First-principles data

| formula | space group | case | functional | result | experiment |
|---|---|---|---|---|---|
| LaPt2Ge2 | P21/m | - | DFT (r2SCAN) | total DOS at the Fermi energy calculated with SOC 0.46 per eV per atom | - |
| Cu2Sc2Ba3O5Se2 | I4/mmm | - | DFT (r2SCAN) | me* 0.42 m_0 | - |
| Sc5CAs2 | Pbam | - | DFT (r2SCAN) | bare conduction-electron plasma energy Ep 2.13 eV; minimum unscreened plasma energy over polarizations 1.46 eV; lowest plasmon frequency 16.87 eV; absorptance averaged over the solar spectrum in the opaque limit 57 %; visible light transmittance of a 10 nm film 50 %; spectral width of the indefinite-permittivity range 0.00 eV | - |
| Ga2Rh4NiMg | P4/mmm | - | DFT (r2SCAN) | N_3d(EF) of Ni in states/(eV·Ni atom) 0.54; N_4d(EF) of Rh in states/(eV·Rh atom) 0.31; N_4s(EF) of Ga in states/(eV·Ga atom) 0.028; N_4p(EF) of Ga in states/(eV·Ga atom) 0.11 | - |
| Al3Ga2Y2 | C2/m | - | DFT (r2SCAN) | electric field gradient (EFG) Vzz at yttrium nuclei -3.62 ×10²¹ V/m²; asymmetry parameter of the electric field gradient at Y 0.72; electric field gradient (EFG) Vzz at gallium nuclei 4.72 ×10²¹ V/m²; asymmetry parameter of the electric field gradient at Ga 0.10; Ga quadrupolar coupling constant CQ (absolute value) 19.5 MHz; frequency of the uppermost Ga NQR line 9.77 MHz | - |
| Cu3Ag2Co3 | P3m1 | - | MS-B86bl | near-Fermi-level density of states (DOS, window half-width ≈ 0.4 eV) 0.573 states/eV per atom; electron spin polarization in an energy window around EF -47.07 %; largest on-site spin moment 1.915 μB | - |
| Sr2AgAuO4 | C2/m | (201) surface, ending in O over Sr2AgAuO2 | DFT (r2SCAN) | surface relaxation Δz of the outer O atoms (relative to the slab center, outward positive) -1.05 Å | - |
| SnZn2Hf | P4/mmm | - | DFT (r2SCAN) | ωp 5.9 eV; r.m.s. band velocity at the Fermi level 0.89 ×10⁶ m/s; spin-summed density of states at the Fermi energy 0.30 per eV per atom; electron–phonon coupling constant λ 0.34; electron-phonon coupling parameter for transport 0.35; median phonon energy weighted by α_tr²F(ω)/ω 13 meV | - |
| InZnAgSe3 | Cm | - | r2SCAN+rVV10 shifted to the HSE06 gap | refractive index along the b axis at 589 nm 2.69; n(589 nm) for E ⊥ bc 2.89; index of refraction for c-polarized light (589 nm) 2.93 | - |
| Hg3RbFr4F12 | Im-3m | - | DFT (r2SCAN) | 4p-projected electron count per Rb site in the occupied bands 5.9; centroid of the occupied Rb 4p PDOS (EF = 0) -8.51 eV; 5d-projected electron count per Hg site in the occupied bands 9.8; centroid of the occupied Hg 5d PDOS (EF = 0) -4.65 eV; 2p-projected electron count per F site in the occupied bands 5.7; centroid of the occupied F 2p PDOS (EF = 0) -2.50 eV | - |
| FeRh2Sb | I4/mmm | - | DFT (r2SCAN) | ΔEf -0.26 eV per atom | - |
| Pb3La4 | I-43d | - | DFT (r2SCAN) | optical dielectric constant (real part, 633 nm) 6.9; imaginary part of the dielectric function at 633 nm 17 | - |
| La4GeAs2Te | P2/m | - | r2SCAN+rVV10 | centroid of the occupied Te 5s PDOS (EF = 0) -11.49 eV; 5p-projected electron count per Te site in the occupied bands 4.4; centroid of the occupied Te 5p PDOS (EF = 0) -3.24 eV | - |
| PdRhMgGe | F-43m | - | DFT (r2SCAN) | ΔEf -0.53 eV per atom | - |
| antifluorite PbMg2 | - | holes | HSE06 + SOC | thermoelectric power at 300 K and a carrier density of 1e+18 cm⁻³ -54 μV K⁻¹; thermoelectric power at 300 K and a carrier density of 1e+19 cm⁻³ -52 μV K⁻¹; thermoelectric power at 300 K and a carrier density of 1e+20 cm⁻³ -23 μV K⁻¹; thermoelectric power at 300 K and a carrier density of 1e+21 cm⁻³ 18 μV K⁻¹ | - |
| InPu2Cl6 | P-31m | - | hybrid DFT (HSE06) | theoretical band-gap energy 0.68 eV | - |
| TiZrCN | R3m | - | DFT (r2SCAN) | density of states at the Fermi level 0.30 per eV per atom | - |
| SnCa2S4 | Pbam | - | DFT (r2SCAN) | electric field gradient (EFG) Vzz at calcium nuclei 1.95 ×10²¹ V/m²; asymmetry parameter of the electric field gradient at Ca 0.90; Ca quadrupolar coupling constant CQ (absolute value) 1.92 MHz; frequency of the uppermost Ca NQR line 0.376 MHz; electric field gradient (EFG) Vzz at tin nuclei -11.7 ×10²¹ V/m²; asymmetry parameter of the electric field gradient at Sn 0.26 | - |
| spinel Cr2MnS4 | - | - | PBE0 | volume 18.7 Å³ per atom | volume = 18.45 Å³/atom (diffraction) |
| ThRbSe2F | P21/m | - | r2SCAN+rVV10 | elastic stiffness constant C46 2.5 GPa | - |
| MgSiAsP | Cc | - | hybrid DFT (HSE06) | theoretical band-gap energy 1.86 eV | - |
| RaSrPo2 | R-3m | - | r2SCAN+rVV10 | energy above the convex hull 13 meV/atom; cohesive energy 3.87 eV per atom; mass density 6.85 g cm⁻³; formation energy with SOC -1.648 eV per atom | - |
| VAlO4 | C2/m | electrons | HSE06 + SOC | thermoelectric power at 300 K and a carrier density of 1e+18 cm⁻³ -807 μV K⁻¹; thermoelectric power at 300 K and a carrier density of 1e+19 cm⁻³ -609 μV K⁻¹; thermoelectric power at 300 K and a carrier density of 1e+20 cm⁻³ -411 μV K⁻¹; thermoelectric power at 300 K and a carrier density of 1e+21 cm⁻³ -216 μV K⁻¹ | - |
| Ta4V2Ga3C3 | C2/c | - | DFT (r2SCAN) | electric field gradient (EFG) Vzz at vanadium nuclei 0.58 ×10²¹ V/m²; asymmetry parameter of the electric field gradient at V 0.87; V quadrupolar coupling constant CQ (absolute value) 0.728 MHz; frequency of the uppermost V NQR line 0.143 MHz | - |